Measured properties

According to lab measurements, C7H6NO2 (P-1, 32 atoms per cell, 173 K, diffraction) has a unit-cell volume of 310.8 Å³.
According to lab measurements, ZnTe (P63mc, Z = 2, diffraction) has a unit-cell volume of 110.4 Å³.
In the laboratory, MoAs2O7 (P21/c, 40 atoms per cell, 293 K, diffraction) shows a unit-cell volume of 563.1 Å³.
In the laboratory, CoFeMnAl (F-43m, Z = 4, powder XRD) shows a unit-cell volume of 194.1 Å³.
According to lab measurements, UO (cF8, Fm-3m, Z = 4) has a unit-cell volume of 119.8 Å³.
In the laboratory, Nb3Ir (A15, Pm-3n, Z = 2) shows a unit-cell volume of 135.8 Å³.
According to lab measurements, AlP3N3Cl9 (Pmn21, 64 atoms per cell, 100 K, diffraction) has a unit-cell volume of 1514 Å³.
In the laboratory, Hg7Cl2O3 (Pbcm, 48 atoms per cell, diffraction) shows a unit-cell volume of 1060 Å³.
According to lab measurements, NiSe2 (Pa-3, Z = 4) has a unit-cell volume of 212 Å³.
According to lab measurements, ErVO4 (I41/amd, Z = 4, diffraction) has a unit-cell volume of 316 Å³.
According to lab measurements, TiNi (P-3, Z = 9, diffraction) has a unit-cell volume of 246 Å³.
In the laboratory, Na2C3O2 (C2/c, Z = 4, 293 K, diffraction) shows a unit-cell volume of 381.8 Å³.
In the laboratory, LiMoF6 (R-3, hexagonal axes, Z = 3, powder XRD) shows a unit-cell volume of 316.9 Å³.
In the laboratory, Bi4Ge3O12 (eulytite, I-43d, Z = 4, 293 K, neutron diffraction) shows a unit-cell volume of 1166 Å³.
According to lab measurements, Gd3Al5O12 (garnet, Ia-3d, 160 atoms per cell) has a unit-cell volume of 1786 Å³.
According to lab measurements, Zr2Co (I4/mcm, Z = 4, 293 K, neutron powder diffraction) has a unit-cell volume of 222.4 Å³.
In the laboratory, MgMo2O7 (P21/c, 40 atoms per cell, diffraction) shows a unit-cell volume of 627.3 Å³.
According to lab measurements, CuRh2O4 (tetragonally distorted spinel, I41/amd, 28 atoms per cell, 300 K, powder X-ray diffraction) has a unit-cell volume of 300.9 Å³.
According to lab measurements, LuInCo4 (C15b site-ordered cubic Laves, F-43m, 24 atoms per cell, 300 K, powder XRD) has a unit-cell volume of 348.7 Å³.
In the laboratory, Ba2CaTl2(CuO4)2 (I4/mmm, Z = 2, single crystal, single-crystal X-ray diffraction) shows a unit-cell volume of 435.7 Å³.
According to lab measurements, Er3InN (Pm-3m, Z = 1, diffraction) has a unit-cell volume of 106.3 Å³.
According to lab measurements, Co2TiO4 (Fd-3m, 56 atoms per cell) has a unit-cell volume of 602.9 Å³.
In the laboratory, (NH4)2PtCl6 (Fm-3m, Z = 4, 298 K, X-ray powder diffraction) shows a unit-cell volume of 958 Å³.
In the laboratory, Sm3BrO4 (Cmcm, Z = 4, powder X-ray diffraction) shows a unit-cell volume of 595.1 Å³.
According to lab measurements, LiEuH3 (inverse perovskite, Pm-3m, 5 atoms per cell, X-ray diffraction) has a unit-cell volume of 54.7 Å³.
In the laboratory, LaIr3 (rhombohedral PuNi3 type, R-3m, hexagonal axes, 36 atoms per cell, hexagonal setting, diffraction) shows a unit-cell volume of 645.6 Å³.
In the laboratory, RbSm2Ag3Se5 (Cmcm, Z = 4, diffraction) shows a unit-cell volume of 1147 Å³.
In the laboratory, AcClO (P4/nmm, 6 atoms per cell, diffraction) shows a unit-cell volume of 127.9 Å³.
In the laboratory, Cu3N (anti-ReO3 type, Pm-3m, Z = 1) shows a unit-cell volume of 55.44 Å³.
In the laboratory, BaLu6Ge7O24 (P21/m, 76 atoms per cell, 298 K, diffraction) shows a unit-cell volume of 1046 Å³.
In the laboratory, MnCo2Al (Fm-3m, Z = 4, polycrystal, 295 K, X-ray diffraction) shows a unit-cell volume of 191.6 Å³.
In the laboratory, NbSi2 (CrSi2 type (C40), P6222, 9 atoms per cell, X-ray diffraction) shows a unit-cell volume of 130.4 Å³.